Calculations on BiPO4 (space group C2) with r²SCAN yield a volumetric mass density of 6.21 g cm⁻³, a formation energy with respect to competing phases of 19 meV per atom and an atomisation energy per atom of 4.91 eV atom⁻¹. When BiPO4 (P21/m) is measured, the density is 6.323 g/cm³.
With r²SCAN linear response, we obtain for A-site-ordered perovskite Fe4Cu3DyO12 a linear-response magnon bandwidth W of 100 meV, a Curie-Weiss temperature from linear response of -872 K and a linear-response magnon speed of 31.2 km s⁻¹.
Calculations on Mn3O6H5 (space group P1) with r²SCAN+U+rVV10 yield a formation energy from the elements of -1.50 eV atom⁻¹.
With Boltzmann equation in PET-MAD, on a structure that the potential relaxed and DFT didn't, we obtain for NaZnGaN2 (space group P3m1) (temperature: 300) a relative coherence contribution to the lattice thermal conductivity at 300 K (BTE, machine-learned potential) of 2 %, a MLIP-BTE ratio of four-phonon to total scattering for heat-conducting modes at T = 300 K of 9 % and a mean free path above which phonons carry half of the heat at 300 K (Boltzmann transport, machine-learned potential) of 14.3 nm.
With GGA-PBEsol, we obtain for Si2GeC (space group Cm) (at p = 8 GPa) a volume per atom of 14.1 Å^3/atom.
With GGA-PBEsol, we obtain for Pt2Cu3 (space group P-3m1) a directionally averaged bare plasma frequency of 3.643 eV, a free-carrier plasma energy in the ab plane of 2.550 eV, a ħω_p,c of 5.178 eV, an orientation-averaged ρλ product of 17.03 10⁻¹⁶ Ω m², a basal-plane ρλ of 22.92 10⁻¹⁶ Ω m² and a ρ × λ parallel to the c axis of 11.25 10⁻¹⁶ Ω m².
Calculations on ThCl2 (space group R-3m) with r²SCAN, for the best-conducting or the mean polarisation yield a lowest plasmon energy for the electric field along the most conductive direction or averaged over directions of 2.53 eV.
With r²SCAN0, we obtain for rosiaite-type lead metaantimonate (ε_biax = +1% in the (11-20) plane) (remark: doubtful: the step to a band edge, which was taken from another method's bands, may not hold here) a theoretical electronic band gap of 4.27 eV. Experimentally, PbSb2O6 (P-31m) has an optical gap of 3.54 eV (taking the edge as indirect, at an unstated temperature, by diffuse reflectance, on a powder).
With r²SCAN, we obtain for Al2SiO2N2 (space group Pm) a volume per atom of 10.9 Å^3/atom.
Calculations on CdZnSe2 (space group P3m1) with GGA-PBEsol yield a theoretical smallest direct gap of 0.628 eV. In experiments on CdZnSe2 (alloy, F-43m), the band gap is 2.1 eV (experimental value quoted from Adachi's 2009 compilation).
Calculations on MgP2 (space group P21/c) with HSE yield a theoretical E_g (direct) of 1.80 eV.
Calculations on CdNb2Hf (space group Cmm2) with r²SCAN+rVV10 yield a magnetic moment of 0.00 μB/atom.
Calculations on Sn2Rh3Ru3B (space group P-62m) with GGA-PBE yield a magnetic moment of 0.00 μB/atom.
Calculations on In2AlN3 (space group I-4m2) with GGA-PBEsol yield a theoretical electronic band gap of 0.48 eV.
With GGA-PBE, we obtain for antifluorite rubidium selenide (ε_biax = +0.8% in the (110) plane) an ε(0) of 6.5.
Calculations on sodium trioxovanadate(V) (space group Pm) with r²SCAN yield a bulk elastic modulus of 63 GPa.
Calculations on Sc4Hf3Ga (space group P-6m2) with a learned potential, quasi-harmonic to first order, on a structure that the potential relaxed and DFT didn't yield an orientationally averaged coefficient of linear thermal expansion α at 300 K from a machine-learned interatomic potential of 10.0 ppm/°C, a MLIP-predicted mean CLTE, 300 K to 1000 K of 10.3 ppm/°C, a MLIP-predicted mode-averaged Gruneisen parameter at T = 300 K of 1.31, a (∂P/∂T)_V at 300 K from a machine-learned interatomic potential of 2.36 MPa/K, a MLIP-predicted coefficient of thermal expansion α_a at 300 K of 8.1 ppm/°C and a linear thermal expansion coefficient along the b axis at 300 K from a machine-learned potential of 8.1 ppm/°C.
With r²SCAN, we obtain for MgLi2B2 (space group R-3m) an ω_log (r2SCAN) of 45.0 meV, an intrinsic London penetration depth calculated with r²SCAN of 46 nm, a ξ_0 (clean limit, r2SCAN) of 453 nm, a r2SCAN superconducting gap anisotropy on the Fermi surface of 260 % and a twice the first moment of the Eliashberg function α²F(ω) in r2SCAN of 1718 meV².
With r²SCAN, we obtain for NiNa2P2 (space group Cmcm) a volumetric mass density of 2.88 g cm⁻³, a formation energy with respect to competing phases of 16 meV per atom and an atomisation energy per atom of 3.24 eV atom⁻¹.
Calculations on Tl2TeCl6 (space group Fm-3m) with LDA yield a formation energy from the elements of -0.96 eV atom⁻¹.
Calculations on Ta5As4 (space group I4/m) with r²SCAN yield a rigidity modulus of 80 GPa and an E of 200 GPa.
Calculations on V3Sc2K3O12 (space group C2/c) with r²SCAN yield a volumetric mass density of 2.96 g cm⁻³, a formation energy with respect to competing phases of 9 meV per atom and an atomisation energy per atom of 5.80 eV atom⁻¹.
With DD-r²SCANH with spin-orbit coupling, we obtain for MgBr2 (space group P-3m1) an energy by which the lowest direct gap exceeds the band gap with the DD-r2SCANH functional of 0.00 eV.
Calculations on Rb2Zn(N3)4 (space group Pca21) with r²SCAN yield a magnetic moment of 0.00 μB/atom.
Calculations on Ti4O5 (space group I4/m) with r²SCAN+rVV10 yield an optical transmission window width above the lowest-energy plasmon of 0.12 eV, an energy width of the hyperbolic regime of 0.13 eV, a C*_ab of 3, a lightness L* of 91, an a* of -1 and a b* color value (+ yellow, − blue) of 2.
With r²SCAN, we obtain for LaIrSiP (space group P4/nmm) a magnetic moment of 0.00 μB/atom.
Calculations on PdK2C2 (space group P-3m1) with PET-OMat-S (machine-learned potential) yield an average lattice thermal conductivity at 300 K of 5.100 W/mK, a phonon thermal conductivity perpendicular to the c-axis at 300 K of 1.464 W/mK, a c-axis κ_lat at 300 K of 12.37 W/mK and a directionally averaged lattice thermal conductivity at 300 K without isotope scattering of 5.224 W/mK.
With GGA-PBE, we obtain for Zr7Ta5Si6 (space group P-4m2) a formation energy from the elements of -0.70 eV atom⁻¹.
With r²SCAN, we obtain for Pb3CdMg6 (space group P-3m1) a formation energy from the elements of -0.08 eV atom⁻¹.
Calculations on beryllium tungstate (space group F-43m) with SevenNet-0 (machine-learned potential) (remark: without LO-TO splitting) yield a highest optical phonon frequency at Γ of 1034 cm⁻¹.
With HSE, we obtain for BaThO3 (space group P4/mbm) a theoretical E_g (direct) of 5.05 eV.
With GGA-PBE, we obtain for neutral antisite Ir on the Pt sublattice in NiPtIr2Si4 (space group Pm) (vs. pure elements, 32 atoms/cell) a ΔE_f of 0.02 eV.